Simulation summary

Ba2B6O9(OH)4 (space group P21) was studied in rev-vdW-DF2, where its volume equals 10 Å³ per atom. As measured, it has a volume of 9.86 Å³/atom (296 K, diffraction).
Within r²SCAN+U+rVV10, Cu(OH)Cl (space group P21/c) is found to have a mean Bader basin volume (Cu) of 9.9 Å³, a mean Bader basin volume (O) of 12.4 Å³, a mean Bader basin volume (H) of 2.1 Å³ and a mean Bader basin volume (Cl) of 25.8 Å³.